Computed values

Within rev-vdW-DF2, As2Te2S (C2/m) is found to have a volume of 26.7 Å3/atom. CaPtSn (P4/nmm) was studied in r2SCAN+rVV10, where its volume equals 24.0 Å3/atom. Within SevenNet-0 (machine-learned potential), LaCl3 (P63/mmc) is found to have a volume of 24.7 Å3/atom. Within r2SCAN, KTlI2 (R3m) is found to have a volume of 44.7 Å3/atom. In experiments on YSi2 (P6/mmm), the volume is 17.53 Å³/atom (diffraction). ThSi2-type YSi2 was studied in r2SCAN, where its volume equals 19.2 Å3/atom. VFeCoGa (P4222) was studied in MACE-MPA-0 (machine-learned potential), where its volume equals 11.8 Å3/atom. Experimentally, Gd2O3 (Ia-3) has a volume of 15.70 Å³/atom (diffraction). hexagonal Gd2O3 (P-3m1) was studied in MACE-MPA-0 (machine-learned potential), where its volume equals 14.4 Å3/atom. In experiments on Ti2N (I41/amd), the volume is 12.58 Å³/atom (diffraction). Ti2N (P-31m) was studied in r2SCAN, where its volume equals 12.2 Å3/atom.